1. beta-MoSi2, ε_biax = -1.2% in the (10-10) plane: r2SCAN length of lattice vector c 6.498 Å, ρ_calc 6.448 g/cm^3, mean nearest-neighbour (NN) spacing 2.527 Å, min. Si–1NN distance 2.521 Å, maximum distance from Si to its first-shell neighbors 2.689 Å, relative change in the (10-10) interplanar spacing 0.598 %; vs lab value: unstrained MoSi2 (C40, hexagonal, P6222): density 6.29 g/cm³ (X-ray); unstrained MoSi2 (CrSi2 type (C40), high-temperature, P6222): c = 6.529 Å
2. C4H5N3O5 (P-1, no. 2): rVV10 (remark: doubtful) length of lattice vector c 8.128 Å; vs lab value: a = 6.302, b = 6.923, c = 8.233 Å (single crystal, 170 K, single-crystal X-ray diffraction, on the paper's own axes)
3. Ni2K3F7 (I4/mmm, no. 139), Se_F center (site 3 of 3), 1/14 substitution: r2SCAN (remark: not the ground state) length of lattice vector c 21.25 Å, average nearest-neighbor distance at the 2-coordinate dopant site 2.276 Å, lattice volume change on a per-atom basis 8.585 %
4. Al2ScN3 (I-4m2, no. 119), uniaxial strain ε = -1.5% along [100]: r2SCAN length of lattice vector c 13.83 Å, ρ_calc 3.359 g/cm^3, mean nearest-neighbour (NN) spacing 1.935 Å, min. N–1NN distance 1.904 Å, maximum distance from N to its first-shell neighbors 2.074 Å, mean lateral strain ε_lat 0.383 %